Calculated properties

1. Sn$_{4}$Ni$_{4}$TiHf$_{3}$ [P$\bar{4}$3m]: PET-OMAD-S (machine-learned potential) directionally averaged linear coefficient of thermal expansion (CTE) at 300 K 8.966 ppm/°C, mean Gruneisen parameter ⟨γ⟩ (300 K) 1.534, C$_{p}$ at 300 K 285.6 J/(mol K), entropy S at T = 298.15 K 393.7 J/(mol K)
2. CdBa [Pm$\bar{3}$m]: DFT-PBEsol directionally averaged linear coefficient of thermal expansion (CTE) at 300 K 19.29 ppm/°C, mean Gruneisen parameter ⟨γ⟩ (300 K) 1.197, C$_{p}$ at 300 K 51.56 J/(mol K), entropy S at T = 298.15 K 113.06 J/(mol K)
3. Si$_{3}$GeO$_{8}$ [Immm]: PET-OMAD-S (machine-learned potential) directionally averaged linear coefficient of thermal expansion (CTE) at 300 K 4.720 ppm/°C, mean Gruneisen parameter ⟨γ⟩ (300 K) 1.220, C$_{p}$ at 300 K 181.6 J/(mol K), entropy S at T = 298.15 K 118.16 J/(mol K)
4. rock-salt TiC: DFT-PBEsol directionally averaged linear coefficient of thermal expansion (CTE) at 300 K 5.443 ppm/°C, mean Gruneisen parameter ⟨γ⟩ (300 K) 1.542, C$_{p}$ at 300 K 34.14 J/(mol K), entropy S at T = 298.15 K 24.06 J/(mol K); vs experiment: linear thermal expansion coefficient 7.4 10⁻⁶/K (B1 (NaCl), MC_x), heat capacity 8.08 cal/(mol K) (298.15 K, low-temperature calorimetry), standard entropy 24.2 J/(mol K) (298 K)
5. CdO [Fm-3m], at 6 GPa: DFT-PBEsol directionally averaged linear coefficient of thermal expansion (CTE) at 300 K 9.632 ppm/°C, mean Gruneisen parameter ⟨γ⟩ (300 K) 1.739, C$_{p}$ at 300 K 44.62 J/(mol K), entropy S at T = 298.15 K 54.26 J/(mol K); vs experiment: CdO (Fm-3m) at ambient pressure: linear thermal expansion coefficient 13.2 10⁻⁶/K (293 K); CdO (fcc, Fm-3m) at ambient pressure: standard entropy 54.8 J/(mol K) (298 K); CdO (rock-salt, Fm-3m) at ambient pressure: heat capacity 43.4 J/(mol K)
6. TiV2B6 [R-3m]: PET-OMAD-S (machine-learned potential) directionally averaged linear coefficient of thermal expansion (CTE) at 300 K 7.211 ppm/°C, mean Gruneisen parameter ⟨γ⟩ (300 K) 1.706, C$_{p}$ at 300 K 135.45 J/(mol K), entropy S at T = 298.15 K 91.89 J/(mol K)
7. BeTe [F-43m], at 6 GPa: PET-OMAD-S (machine-learned potential) directionally averaged linear coefficient of thermal expansion (CTE) at 300 K 4.536 ppm/°C, mean Gruneisen parameter ⟨γ⟩ (300 K) 0.695, C$_{p}$ at 300 K 39.48 J/(mol K), entropy S at T = 298.15 K 50.74 J/(mol K); vs experiment: BeTe (zinc blende, F-43m) at ambient pressure: linear thermal expansion coefficient 7.66 10⁻⁶/K (300 K)
8. VNb$_{3}$ [Fm$\bar{3}$m]: PET-OMAD-S (machine-learned potential) directionally averaged linear coefficient of thermal expansion (CTE) at 300 K 8.846 ppm/°C, mean Gruneisen parameter ⟨γ⟩ (300 K) 1.633, C$_{p}$ at 300 K 96.72 J/(mol K), entropy S at T = 298.15 K 143.32 J/(mol K)
9. NaCl: DFT-PBE directionally averaged linear coefficient of thermal expansion (CTE) at 300 K 41.71 ppm/°C, mean Gruneisen parameter ⟨γ⟩ (300 K) 1.720, C$_{p}$ at 300 K 51.14 J/(mol K), entropy S at T = 298.15 K 74.46 J/(mol K); vs experiment: linear thermal expansion coefficient 39.2 10⁻⁶/K (B1 rock salt, 300 K, earlier thermal expansion measurement), Grüneisen parameter 1.55, heat capacity 50.8 J/(mol K) (293 K), standard entropy 72.14 J/(mol K) (halite, 298 K)
10. W: DFT-PBEsol directionally averaged linear coefficient of thermal expansion (CTE) at 300 K 4.397 ppm/°C, mean Gruneisen parameter ⟨γ⟩ (300 K) 1.692, C$_{p}$ at 300 K 24.19 J/(mol K), entropy S at T = 298.15 K 33.04 J/(mol K); vs experiment: linear thermal expansion coefficient 4.5 10⁻⁶/K (α, bcc), Grüneisen parameter 1.54 (293 K), heat capacity 23.9 J/(mol K) (298 K), standard entropy 33.5 J/(mol K) (bcc, 298 K)
11. rock-salt RbF: DFT-PBE directionally averaged linear coefficient of thermal expansion (CTE) at 300 K 37.86 ppm/°C, mean Gruneisen parameter ⟨γ⟩ (300 K) 1.683, C$_{p}$ at 300 K 51.06 J/(mol K), entropy S at T = 298.15 K 83.22 J/(mol K); vs experiment: linear thermal expansion coefficient 34 10⁻⁶/K (NaCl structure, 298 K, dilatometer), Grüneisen parameter 1.411 (rock salt, single crystal, 295 K, ultrasonic pulse), heat capacity 12.2 cal/(mol K), standard entropy 75 J/(mol K) (cubic, 298 K)
12. body-centered cubic Rb: DFT (LDA) (remark: doubtful) directionally averaged linear coefficient of thermal expansion (CTE) at 300 K 64.45 ppm/°C, mean Gruneisen parameter ⟨γ⟩ (300 K) 1.284, C$_{p}$ at 300 K 27.40 J/(mol K), entropy S at T = 298.15 K 73.02 J/(mol K); vs experiment: linear thermal expansion coefficient 90 10⁻⁶/K (body-centered cubic), Grüneisen parameter 1.48 (293 K, from expansion), heat capacity 31.06 J/(mol K) (bcc, 298 K), standard entropy 76.78 J/(mol K) (298.15 K)
13. Cd$_{4}$Te$_{3}$S [P$\bar{4}$3m]: DFT-PBEsol directionally averaged linear coefficient of thermal expansion (CTE) at 300 K 5.011 ppm/°C, mean Gruneisen parameter ⟨γ⟩ (300 K) 0.543, C$_{p}$ at 300 K 193.28 J/(mol K), entropy S at T = 298.15 K 359.20 J/(mol K)
14. NaH [Fm$\bar{3}$m], at 6 GPa: DFT-PBE directionally averaged linear coefficient of thermal expansion (CTE) at 300 K 16.50 ppm/°C, mean Gruneisen parameter ⟨γ⟩ (300 K) 1.011, C$_{p}$ at 300 K 31.18 J/(mol K), entropy S at T = 298.15 K 32.26 J/(mol K); vs experiment: NaH (Fm-3m) at ambient pressure: linear thermal expansion coefficient 64 10⁻⁶/K (295 K, quoted from Handbook of Physical Quantities), heat capacity 36.39 J/(mol K) (298 K); NaH (cubic, Fm-3m) at ambient pressure: standard entropy 40 J/(mol K) (298 K)
15. rock-salt PbTe [Fm$\bar{3}$m]: DFT-PBEsol directionally averaged linear coefficient of thermal expansion (CTE) at 300 K 18.26 ppm/°C, mean Gruneisen parameter ⟨γ⟩ (300 K) 2.007, C$_{p}$ at 300 K 51.00 J/(mol K), entropy S at T = 298.15 K 108.38 J/(mol K); vs experiment: linear thermal expansion coefficient 19.6 10⁻⁶/K (rock salt, 300 K, synchrotron powder XRD), Grüneisen parameter 2 (approximate value), heat capacity 12.08 cal/(mol K) (298 K), standard entropy 110 J/(mol K) (298.15 K, evaluated compilation)
16. CuAu-ordered Ga$_{2}$SbAs [P$\bar{4}$m2]: PET-OMAD-S (machine-learned potential) directionally averaged linear coefficient of thermal expansion (CTE) at 300 K 7.321 ppm/°C, mean Gruneisen parameter ⟨γ⟩ (300 K) 0.777, C$_{p}$ at 300 K 94.88 J/(mol K), entropy S at T = 298.15 K 144.16 J/(mol K)
17. Ba [Fm-3m]: DFT-PBEsol directionally averaged linear coefficient of thermal expansion (CTE) at 300 K 17.04 ppm/°C, mean Gruneisen parameter ⟨γ⟩ (300 K) 0.584, C$_{p}$ at 300 K 26.22 J/(mol K), entropy S at T = 298.15 K 62.77 J/(mol K); vs experiment: Ba (Im-3m): linear thermal expansion coefficient 18 10⁻⁶/K (273 to 373 K), Grüneisen parameter 0.9 (298 K, approximate), standard entropy 62.5 J/(mol K) (298.15 K); Ba (bcc, Im-3m): heat capacity 28.07 J/(mol K) (298 K)
18. B2 AlNi [Pm$\bar{3}$m], at 2.5 GPa: PET-OMAD-S (machine-learned potential) directionally averaged linear coefficient of thermal expansion (CTE) at 300 K 13.16 ppm/°C, mean Gruneisen parameter ⟨γ⟩ (300 K) 2.064, C$_{p}$ at 300 K 45.54 J/(mol K), entropy S at T = 298.15 K 51.46 J/(mol K); vs experiment: AlNi (B2 (CsCl type), Pm-3m) at ambient pressure: linear thermal expansion coefficient 15.1 10⁻⁶/K; AlNi (CsCl type, Pm-3m) at ambient pressure: standard entropy 12.93 cal/(mol K) (298 K); AlNi (Pm-3m) at ambient pressure: heat capacity 45.9 J/(mol K) (300 K)
19. Pt, at 2.5 GPa: DFT-PBEsol directionally averaged linear coefficient of thermal expansion (CTE) at 300 K 7.844 ppm/°C, mean Gruneisen parameter ⟨γ⟩ (300 K) 2.535, C$_{p}$ at 300 K 25.70 J/(mol K), entropy S at T = 298.15 K 40.34 J/(mol K); vs experiment: Pt (Fm-3m) at ambient pressure: linear thermal expansion coefficient 9 10⁻⁶/K (at STP), Grüneisen parameter 2.54 (derived from expansion, compressibility and heat capacity), standard entropy 41.63 J/(mol K) (298.15 K); Pt (fcc, Fm-3m) at ambient pressure: heat capacity 25.9 J/(mol K) (293 K)
20. Pd, at 2 GPa: DFT-PBEsol directionally averaged linear coefficient of thermal expansion (CTE) at 300 K 9.801 ppm/°C, mean Gruneisen parameter ⟨γ⟩ (300 K) 2.186, C$_{p}$ at 300 K 25.51 J/(mol K), entropy S at T = 298.15 K 35.54 J/(mol K); vs experiment: Pd (Fm-3m) at ambient pressure: Grüneisen parameter 2.28, standard entropy 37.6 J/(mol K) (298 K); Pd (fcc, Fm-3m) at ambient pressure: linear thermal expansion coefficient 11.1 10⁻⁶/K (273 to 373 K), heat capacity 25.8 J/(mol K) (293 K)
21. half-Heusler SnNiHf: PET-OMAD-S (machine-learned potential) directionally averaged linear coefficient of thermal expansion (CTE) at 300 K 8.396 ppm/°C, mean Gruneisen parameter ⟨γ⟩ (300 K) 1.464, C$_{p}$ at 300 K 71.70 J/(mol K), entropy S at T = 298.15 K 101.76 J/(mol K)
22. rock-salt NbC [Fm$\bar{3}$m]: DFT (LDA) directionally averaged linear coefficient of thermal expansion (CTE) at 300 K 5.388 ppm/°C, mean Gruneisen parameter ⟨γ⟩ (300 K) 1.913, C$_{p}$ at 300 K 37.22 J/(mol K), entropy S at T = 298.15 K 34.50 J/(mol K); vs experiment: linear thermal expansion coefficient 6.84 10⁻⁶/K (face-centred cubic), heat capacity 8.92 cal/(mol K) (298 K), standard entropy 35.1 J/(mol K) (298 K)
23. antifluorite Li$_{2}$Te: DFT-PBE directionally averaged linear coefficient of thermal expansion (CTE) at 300 K 25.56 ppm/°C, mean Gruneisen parameter ⟨γ⟩ (300 K) 1.228, C$_{p}$ at 300 K 69.72 J/(mol K), entropy S at T = 298.15 K 91.32 J/(mol K)
24. CsI [Fm-3m]: DFT-PBEsol directionally averaged linear coefficient of thermal expansion (CTE) at 300 K 40.53 ppm/°C, mean Gruneisen parameter ⟨γ⟩ (300 K) 1.657, C$_{p}$ at 300 K 52.64 J/(mol K), entropy S at T = 298.15 K 126.20 J/(mol K); vs experiment: CsI (CsCl type, Pm-3m): heat capacity 52.8 J/(mol K); CsI (Pm-3m): linear thermal expansion coefficient 48.3 10⁻⁶/K, Grüneisen parameter 2.01, standard entropy 30 cal/(mol K) (298.15 K)
25. luzonite-type Ga$_{3}$InP$_{4}$: PET-OMAD-S (machine-learned potential) directionally averaged linear coefficient of thermal expansion (CTE) at 300 K 4.911 ppm/°C, mean Gruneisen parameter ⟨γ⟩ (300 K) 0.640, C$_{p}$ at 300 K 177.92 J/(mol K), entropy S at T = 298.15 K 229.84 J/(mol K)
26. hawleyite (CdS): PET-OMAD-S (machine-learned potential) directionally averaged linear coefficient of thermal expansion (CTE) at 300 K 3.461 ppm/°C, mean Gruneisen parameter ⟨γ⟩ (300 K) 0.403, C$_{p}$ at 300 K 46.42 J/(mol K), entropy S at T = 298.15 K 72.94 J/(mol K); vs experiment: CdS (P63mc): heat capacity 47.6 J/(mol K) (300 K), standard entropy 69 J/(mol K) (298 K); CdS (hexagonal, P63mc): linear thermal expansion coefficient 4 10⁻⁶/K (300 K); CdS (wurtzite, P63mc): Grüneisen parameter -0.8 (low-temperature limit, from thermal expansion)
27. ZnSe: DFT-PBE directionally averaged linear coefficient of thermal expansion (CTE) at 300 K 8.620 ppm/°C, mean Gruneisen parameter ⟨γ⟩ (300 K) 0.882, C$_{p}$ at 300 K 47.88 J/(mol K), entropy S at T = 298.15 K 74.40 J/(mol K); vs experiment: linear thermal expansion coefficient 7.2 10⁻⁶/K (sphalerite), Grüneisen parameter 0.75 (high-temperature value, thermal expansion), heat capacity 49 J/(mol K) (300 K), standard entropy 68.1 J/(mol K) (α, 298.15 K, Knudsen effusion)
28. Zn$_{2}$Li$_{2}$AsP [P$\bar{4}$m2]: PET-OMAD-S (machine-learned potential) directionally averaged linear coefficient of thermal expansion (CTE) at 300 K 15.65 ppm/°C, mean Gruneisen parameter ⟨γ⟩ (300 K) 1.279, C$_{p}$ at 300 K 135.66 J/(mol K), entropy S at T = 298.15 K 164.22 J/(mol K)
29. Al$_{4}$Rh$_{3}$Ni [Im$\bar{3}$m]: PET-OMAD-S (machine-learned potential) directionally averaged linear coefficient of thermal expansion (CTE) at 300 K 10.50 ppm/°C, mean Gruneisen parameter ⟨γ⟩ (300 K) 1.993, C$_{p}$ at 300 K 182.32 J/(mol K), entropy S at T = 298.15 K 207.36 J/(mol K)
30. TaMo [Pm-3m]: DFT-PBEsol directionally averaged linear coefficient of thermal expansion (CTE) at 300 K 5.542 ppm/°C, mean Gruneisen parameter ⟨γ⟩ (300 K) 1.695, C$_{p}$ at 300 K 48.26 J/(mol K), entropy S at T = 298.15 K 63.92 J/(mol K)
31. ZrTa3C4 [Pm-3m]: PET-OMAD-S (machine-learned potential) directionally averaged linear coefficient of thermal expansion (CTE) at 300 K 5.704 ppm/°C, mean Gruneisen parameter ⟨γ⟩ (300 K) 1.789, C$_{p}$ at 300 K 148.64 J/(mol K), entropy S at T = 298.15 K 163.76 J/(mol K)
32. NaCl-type ScAs: DFT-PBEsol directionally averaged linear coefficient of thermal expansion (CTE) at 300 K 10.36 ppm/°C, mean Gruneisen parameter ⟨γ⟩ (300 K) 1.486, C$_{p}$ at 300 K 47.22 J/(mol K), entropy S at T = 298.15 K 59.34 J/(mol K)